DFT results

Formula & Symmetry & Functional & Result & lab value \\
\hline
tetragonal NiU6 & No. 140 & r2SCAN & energy above the hull (EAH) 69 meV/atom; cohesive energy Ec 5.36 eV/atom; DOS at the Fermi level 1.78 per eV per atom; Sommerfeld parameter γ from the bare DOS at EF 29.33 mJ/(mol K²); crystallographic density Dx 18.4 g/cm3; E_form (SOC) -0.044 eV/atom & density 17.6 g/cm³ \\
CaPd4InSn2 & R-3m & r2SCAN & energy above the hull (EAH) 69 meV/atom; cohesive energy Ec 4.03 eV/atom; DOS at the Fermi level 0.33 per eV per atom; Sommerfeld parameter γ from the bare DOS at EF 6.24 mJ/(mol K²); crystallographic density Dx 9.11 g/cm3; E_form (SOC) -0.593 eV/atom & - \\
orthorhombic Ga4PtSr & No. 63 & r2SCAN & energy above the hull (EAH) 79 meV/atom; cohesive energy Ec 3.73 eV/atom; DOS at the Fermi level 0.28 per eV per atom; Sommerfeld parameter γ from the bare DOS at EF 4.02 mJ/(mol K²); crystallographic density Dx 7.93 g/cm3; E_form (SOC) -0.584 eV/atom & - \\
Yb4(AsO2)2(AsO3)(AsO4) & P1 & r2SCAN & energy above the hull (EAH) 201 meV/atom; cohesive energy Ec 4.90 eV/atom; DOS at the Fermi level 0.65 per eV per atom; Sommerfeld parameter γ from the bare DOS at EF 28.9 mJ/(mol K²); crystallographic density Dx 7.15 g/cm3; E_form (SOC) -2.241 eV/atom & - \\
tetragonal AlMo & No. 129 & r2SCAN & energy above the hull (EAH) 67 meV/atom; cohesive energy Ec 4.86 eV/atom; DOS at the Fermi level 0.43 per eV per atom; Sommerfeld parameter γ from the bare DOS at EF 2.00 mJ/(mol K²); crystallographic density Dx 6.70 g/cm3 & - \\
BaAg2VS4 & I222 & r2SCAN & energy above the hull (EAH) 26 meV/atom; cohesive energy Ec 4.10 eV/atom; DOS at the Fermi level 0.20 per eV per atom; Sommerfeld parameter γ from the bare DOS at EF 3.68 mJ/(mol K²); crystallographic density Dx 4.68 g/cm3 & - \\
orthorhombic ordered Ba0.5Ca0.5Si & No. 38 & r2SCAN & energy above the hull (EAH) 44 meV/atom; cohesive energy Ec 3.89 eV/atom; DOS at the Fermi level 0.30 per eV per atom; Sommerfeld parameter γ from the bare DOS at EF 1.42 mJ/(mol K²); crystallographic density Dx 3.42 g/cm3 & - \\
orthorhombic SnCo2Y2C & No. 71 & r2SCAN & energy above the hull (EAH) 120 meV/atom; cohesive energy Ec 5.15 eV/atom; DOS at the Fermi level 0.62 per eV per atom; Sommerfeld parameter γ from the bare DOS at EF 8.76 mJ/(mol K²); crystallographic density Dx 6.52 g/cm3; E_form (SOC) -0.389 eV/atom & - \\
Ti3SiN & Cmcm & r2SCAN & energy above the hull (EAH) 0.0 meV/atom; cohesive energy Ec 5.99 eV/atom; DOS at the Fermi level 0.46 per eV per atom; Sommerfeld parameter γ from the bare DOS at EF 5.45 mJ/(mol K²); crystallographic density Dx 4.74 g/cm3 & - \\
TiIr4Zn2Ga & P4/mmm & r2SCAN & energy above the hull (EAH) 0.0 meV/atom; cohesive energy Ec 5.49 eV/atom; DOS at the Fermi level 0.18 per eV per atom; Sommerfeld parameter γ from the bare DOS at EF 3.36 mJ/(mol K²); crystallographic density Dx 15.28 g/cm3; E_form (SOC) -0.594 eV/atom & - \\
cubic Rh2HfSc & No. 225 & r2SCAN & energy above the hull (EAH) 22 meV/atom; cohesive energy Ec 6.31 eV/atom; DOS at the Fermi level 0.78 per eV per atom; Sommerfeld parameter γ from the bare DOS at EF 7.36 mJ/(mol K²); crystallographic density Dx 10.54 g/cm3; E_form (SOC) -0.991 eV/atom & - \\
rhombohedral CuCo2La & No. 166 & r2SCAN & energy above the hull (EAH) 121 meV/atom; cohesive energy Ec 4.29 eV/atom; DOS at the Fermi level 0.75 per eV per atom; Sommerfeld parameter γ from the bare DOS at EF 7.08 mJ/(mol K²); crystallographic density Dx 7.27 g/cm3 & - \\
cubic Hf3MgN4 & No. 221 & r2SCAN & energy above the hull (EAH) 0.0 meV/atom; cohesive energy Ec 6.82 eV/atom; DOS at the Fermi level 0.14 per eV per atom; Sommerfeld parameter γ from the bare DOS at EF 2.64 mJ/(mol K²); crystallographic density Dx 11.33 g/cm3; E_form (SOC) -1.822 eV/atom & - \\
orthorhombic In11Ni4Mg9 & No. 65 & r2SCAN & energy above the hull (EAH) 61 meV/atom; cohesive energy Ec 2.63 eV/atom; DOS at the Fermi level 0.37 per eV per atom; Sommerfeld parameter γ from the bare DOS at EF 20.9 mJ/(mol K²); crystallographic density Dx 6.00 g/cm3 & - \\
Sc4CTe2Se & P2/m & r2SCAN & energy above the hull (EAH) 53 meV/atom; cohesive energy Ec 5.16 eV/atom; DOS at the Fermi level 0.39 per eV per atom; Sommerfeld parameter γ from the bare DOS at EF 7.36 mJ/(mol K²); crystallographic density Dx 5.27 g/cm3; E_form (SOC) -1.306 eV/atom & - \\
trigonal BaAg2Cs3Br9 & No. 164 & r2SCAN+rVV10 & energy above the hull (EAH) 84 meV/atom; cohesive energy Ec 3.05 eV/atom; DOS at the Fermi level 0.30 per eV per atom; Sommerfeld parameter γ from the bare DOS at EF 10.8 mJ/(mol K²); crystallographic density Dx 4.55 g/cm3 & - \\
orthorhombic NiMo5Ti6 & No. 65 & r2SCAN & energy above the hull (EAH) 70 meV/atom; cohesive energy Ec 5.18 eV/atom; DOS at the Fermi level 1.05 per eV per atom; Sommerfeld parameter γ from the bare DOS at EF 29.8 mJ/(mol K²); crystallographic density Dx 7.49 g/cm3 & - \\
hexagonal Cu2Y & No. 191 & r2SCAN & energy above the hull (EAH) 9 meV/atom; cohesive energy Ec 4.21 eV/atom; DOS at the Fermi level 0.51 per eV per atom; Sommerfeld parameter γ from the bare DOS at EF 3.60 mJ/(mol K²); crystallographic density Dx 6.57 g/cm3 & Cu2Y (Imma): Sommerfeld coefficient 6.69 mJ/(mol K²) (polycrystal, heat capacity fit) \\
La3Zn2Ga3 & Cmcm & r2SCAN & energy above the hull (EAH) 17 meV/atom; cohesive energy Ec 3.53 eV/atom; DOS at the Fermi level 0.26 per eV per atom; Sommerfeld parameter γ from the bare DOS at EF 4.88 mJ/(mol K²); crystallographic density Dx 6.59 g/cm3 & - \\
tetragonal AgLa2Ba & No. 99 & r2SCAN & energy above the hull (EAH) 52 meV/atom; cohesive energy Ec 3.28 eV/atom; DOS at the Fermi level 0.86 per eV per atom; Sommerfeld parameter γ from the bare DOS at EF 8.08 mJ/(mol K²); crystallographic density Dx 5.74 g/cm3 & - \\
CaYNi4 & F-43m & r2SCAN & energy above the hull (EAH) 29 meV/atom; cohesive energy Ec 4.38 eV/atom; DOS at the Fermi level 0.96 per eV per atom; Sommerfeld parameter γ from the bare DOS at EF 13.56 mJ/(mol K²); crystallographic density Dx 6.71 g/cm3 & - \\
cubic NiSrGe & No. 198 & r2SCAN & energy above the hull (EAH) 0.0 meV/atom; cohesive energy Ec 4.00 eV/atom; DOS at the Fermi level 0.22 per eV per atom; Sommerfeld parameter γ from the bare DOS at EF 1.53 mJ/(mol K²); crystallographic density Dx 5.58 g/cm3 & - \\
Bi3Ni18AsS16 & I4/mmm & r2SCAN & energy above the hull (EAH) 17 meV/atom; cohesive energy Ec 4.12 eV/atom; DOS at the Fermi level 0.26 per eV per atom; Sommerfeld parameter γ from the bare DOS at EF 23.6 mJ/(mol K²); crystallographic density Dx 6.73 g/cm3; E_form (SOC) -0.405 eV/atom & density 6.35 g/cm³ (arsenohauchecornite, measured specific gravity) \\
rhombohedral ordered RbCd1.5Zn0.5F6 & No. 166 & r2SCAN & energy above the hull (EAH) 67 meV/atom; cohesive energy Ec 3.24 eV/atom; DOS at the Fermi level 0.24 per eV per atom; Sommerfeld parameter γ from the bare DOS at EF 5.13 mJ/(mol K²); crystallographic density Dx 4.09 g/cm3 & - \\
IrSn4 & P3121 & r2SCAN & energy above the hull (EAH) 13 meV/atom; cohesive energy Ec 4.20 eV/atom; DOS at the Fermi level 0.25 per eV per atom; Sommerfeld parameter γ from the bare DOS at EF 2.95 mJ/(mol K²); crystallographic density Dx 9.49 g/cm3; E_form (SOC) -0.154 eV/atom & IrSn4 (I41/acd): Sommerfeld coefficient 5.5 mJ/(mol K²) (below 2.5 K, by specific heat, on a single crystal) \\
tetragonal Ga3Pt4ScCa2 & No. 115 & r2SCAN & energy above the hull (EAH) 31 meV/atom; cohesive energy Ec 4.97 eV/atom; DOS at the Fermi level 0.40 per eV per atom; Sommerfeld parameter γ from the bare DOS at EF 9.5 mJ/(mol K²); crystallographic density Dx 9.63 g/cm3; E_form (SOC) -1.001 eV/atom & - \\
cubic GaPdRhZr & No. 216 & r2SCAN & energy above the hull (EAH) 80 meV/atom; cohesive energy Ec 5.31 eV/atom; DOS at the Fermi level 0.66 per eV per atom; Sommerfeld parameter γ from the bare DOS at EF 6.24 mJ/(mol K²); crystallographic density Dx 9.58 g/cm3 & - \\
Mn2FeAl & P4mm & r2SCAN & energy above the hull (EAH) 76 meV/atom; cohesive energy Ec 3.79 eV/atom; DOS at the Fermi level 0.47 per eV per atom; Sommerfeld parameter γ from the bare DOS at EF 4.40 mJ/(mol K²); crystallographic density Dx 5.96 g/cm3 & - \\
ScZrMn4 & F-43m & r2SCAN & energy above the hull (EAH) 30 meV/atom; cohesive energy Ec 3.90 eV/atom; DOS at the Fermi level 0.69 per eV per atom; Sommerfeld parameter γ from the bare DOS at EF 9.72 mJ/(mol K²); crystallographic density Dx 5.99 g/cm3 & - \\
MgPt2 & Pnma & r2SCAN & energy above the hull (EAH) 18 meV/atom; cohesive energy Ec 5.06 eV/atom; DOS at the Fermi level 0.43 per eV per atom; Sommerfeld parameter γ from the bare DOS at EF 3.06 mJ/(mol K²); crystallographic density Dx 14.93 g/cm3; E_form (SOC) -0.669 eV/atom & - \\
orthorhombic InAuTi2 & No. 59 & r2SCAN & energy above the hull (EAH) 0.0 meV/atom; cohesive energy Ec 4.20 eV/atom; DOS at the Fermi level 0.45 per eV per atom; Sommerfeld parameter γ from the bare DOS at EF 4.24 mJ/(mol K²); crystallographic density Dx 9.40 g/cm3; E_form (SOC) -0.424 eV/atom & - \\
La2AuGe2 & C2/m & r2SCAN & energy above the hull (EAH) 43 meV/atom; cohesive energy Ec 4.73 eV/atom; DOS at the Fermi level 0.35 per eV per atom; Sommerfeld parameter γ from the bare DOS at EF 4.10 mJ/(mol K²); crystallographic density Dx 8.14 g/cm3; E_form (SOC) -0.933 eV/atom & - \\